r2SCAN+U shifted to the HSE06 gap gives orthorhombic CsPbCrF6 [Imma, #74] an a-axis refractive index at 589 nm of 1.60, a refractive index for 589 nm light polarised parallel to the b-axis of 1.63 and a c-axis refractive index at 589 nm of 1.62. r2SCAN gives hexagonal RuO3 [P6322, #182] a plasma energy of 2.43 eV, a √⟨v_F²⟩ of 2.75 ×10⁵ m/s, a figure of merit ρ0λ of 24.3 ×10⁻¹⁶ Ω m², a minimum unscreened plasma frequency of 1.96 eV, a max. plasma freq. of 3.17 eV and an electrical resistivity times electron mean free path (ρ·λ) for transport along the best axis of 15.2 ×10⁻¹⁶ Ω m². r2SCAN predicts that BaRh6Ge4 [P-6m2] has an unscreened free-carrier plasma energy ħω_p of 3.00 eV, a lowest principal unscreened plasma frequency of 2.86 eV, an energy of the lowest plasmon mode of 19.02 eV, a quasi-static Q_LSPR (−ε1/ε2) at 633 nm of 0.02, an αs (opaque sample) of 44 % and a luminous transmittance of a 10 nm thick film of 23 %. r2SCAN gives Rb2PtO2 [Immm] a lowest Γ-point phonon frequency excluding acoustic modes (imaginary reported as negative) of 66.22 cm^-1, a mean high-frequency relative permittivity of 4.153 and a long-wavelength refractive index n∞ averaged over polarisation directions of 2.038. PBEsol predicts that cubic Sr3GeO5 [P-43m, #215] (at 10 GPa) has a lowest Γ-point phonon frequency excluding acoustic modes (imaginary reported as negative) of 55.35 cm^-1. r2SCAN+rVV10 predicts that Li3ScTiV3Co5Ge5 [P1] has a mean atomic volume of 12.6 Å³ per atom. r2SCAN gives cubic PdAlSb [F-43m, #216] (remark: without LO-TO splitting) an ω_max(Γ) of 201 cm^-1. r2SCAN gives Y2Ni5Zn12 [R-3m] a formation energy of -0.32 eV per atom. r2SCAN with HSE06 band edges gives the Mg_i defect in cubic diamond (C) (at the allowed chemical potentials that minimize its formation energy) (remark: further charges may be stable) an E_form at the VBM (q = +2) of 12.74 eV, an E_form at the VBM (q = +1) of 15.01 eV and an E_form at the VBM (q = 0) of 18.11 eV. Measurements on bulk CaMoO4 (I41/a) find a band gap of 3.87 eV (powder, optical band gap). r2SCAN+rVV10 predicts that scheelite-type CaMoO4(001) surface [I41/a, #88] (d_slab = 5.7 Å) has a theoretical smallest direct gap of 4.042 eV. r2SCAN+rVV10 predicts that the (010) surface of Sb4Te3Se3 [Cm] (remark: perhaps lowered by a distortion) has a surface formation energy of 0.41 J m-2. Experiment gives Bi2Fe4O9 (Pbam) a = 7.94, b = 8.44, c = 6.01 Å (diffraction, on the paper's own axes). r2SCAN+D4 gives orthorhombic Bi2Fe4O9 [Pbam, #55] a lattice parameter a of 7.964 Å, a length of lattice vector b of 8.424 Å and a lattice constant c of 5.990 Å. HSE06 predicts that the Vac_Ti defect in tetragonal SrTiN2 [P4/nmm, #129] has a (4-/3-) level relative to the valence band maximum of 1.95 eV and a (4-/3-) level's depth below the conduction band minimum of 0.00 eV. r2SCAN predicts that tetragonal Zr2Ni2Pd [P4/mbm, #127] has a ρλ product along the least favorable axis of 19.2 ×10⁻¹⁶ Ω m². r2SCAN gives tetragonal ZrAl2Si [I4/mmm, #139] an absorptive part of the interband relative permittivity at 3 eV of 28 and an absorptive part of the interband relative permittivity at 5 eV of 12. r2SCAN predicts that Sc2Ir2Ga3Ge [Cm] has a width of the hyperbolic region of 0.00 eV and a mean ε2 over 800–2500 nm (interband only, no Drude term) of 28. PBEsol predicts that tetragonal Sr4PbS5 [I4/mmm, #139] (remark: without LO-TO splitting) has an ω_max(Γ) of 253 cm^-1. PBEsol predicts that tetragonal La2Li3AlSn4 [P-4m2, #115] has a formation energy of -0.62 eV per atom. PET-OMat-S (machine-learned potential) predicts that monoclinic Fe3Co2Pt4 [C2/m, #12] has a G_VRH of 128.2 GPa, an E_VRH of 322.5 GPa, a νH of 0.258, a polycrystalline P-wave velocity of 5.050 km/s, a transverse wave speed cT in a polycrystalline solid of 2.884 km/s and a Debye temperature (elastic) of 408.3 K. PBE0 gives the F_O–Vac_Si pair in tetragonal ZrSiO4 [I41/amd, #141] (remark: F_O–v_Si(+1) can rearrange into a lower defect; the host may rearrange around F_O–v_Si(+1); F_O–v_Si can rearrange into a lower defect; v_Si(0) can rearrange into a lower defect; the host may rearrange around v_Si(0); v_Si can rearrange into a lower defect) a pairing energy (F_O (q = +1) + Vac_Si (q = 0) → (F_O-Vac_Si) (q = +1), positive means attraction) of 2.01 eV. HSE06+SOC predicts that the InP–AlSb0.625As0.375 heterointerface (substrate: InP(001)) has a CBO (AlSb0.625As0.375 relative to InP) of 0.625 eV, a VBO (InP relative to AlSb0.625As0.375) of -0.595 eV, a theoretical bandgap of InP of 1.384 eV and a theoretical bandgap of AlSb0.625As0.375 of 1.414 eV. QSGW predicts that cubic NaBaHgBi [F-43m, #216] ((111) in-plane biaxial strain of +1.5%) has a theoretical VBM–CBM gap of 1.27 eV. r2SCAN+rVV10 predicts that monoclinic MnSbSe4 [P2/m, #10] has a Fermi-level density of states g(EF) in the presence of SOC of 0.36 per eV per atom. r2SCAN gives monoclinic PdAsO4·H2O [C2/c, #15] a CBM effective mass of 4.70 m0. r2SCAN gives orthorhombic Sr2Si [Pnma] an energy above the ground-state hull of 0.0 meV per atom, a cohesive energy per atom of 3.22 eV per atom and a ρ of 3.37 g/cm3. r2SCAN+SOC gives NaMn2VF8 [Cmmm] a MAE/V of 0.23 MJ/m³ and an E_MCA of 0.076 meV per magnetic atom. r2SCAN predicts that tetragonal TiTaC2 [P4/mmm, #123] (at 300 kelvin) (remark: metallic, and in good metals electrons carry most of the heat; the lattice part leaves out scattering by electrons, so may be too high) has a Wiedemann–Franz estimate of κe at T = 300 K of 49 W m-1 K-1, a lattice thermal conductivity κL of 35 W m-1 K-1, a κ_lat without phonon-isotope scattering of 36 W m-1 K-1, a phonon thermal conductivity for a grain size of 100 nm of 16 W m-1 K-1, a lattice contribution to the thermal diffusivity of 13 mm²/s, an isochoric heat capacity per unit volume of 2.78 MJ/(m³ K) and a mode-heat-capacity-weighted average anharmonic linewidth as a percentage of frequency of 0.62. r2SCAN gives tetragonal Sr2MgPt4Ge3 [P-4m2, #115] a mean Sr Bader volume of 17.8 Å^3, a mean Mg Bader volume of 6.1 Å^3, a mean Pt Bader volume of 26.5 Å^3 and a mean Ge Bader volume of 17.2 Å^3. r2SCAN gives rhombohedral CaRuF6 [R-3, #148] an E_VBM − E_VBM(opposite spin) of 0.73 eV and an onset of opposite-spin states above the bottom of the conduction band of 1.81 eV. r2SCAN predicts that trigonal ScNi2P2 [P-3m1, #164] has a theoretical VBM–CBM gap of 0.00 eV. r2SCAN predicts that SrLa2Rh [P63/mmc] has an absorptive part of the interband relative permittivity at 3 eV of 9.4 and an absorptive part of the interband relative permittivity at 5 eV of 4.7. r2SCAN+rVV10 predicts that rhombohedral Cd4SeS3 [R3m, #160] (remark: without LO-TO splitting) has an ω_max(Γ) of 298 cm^-1.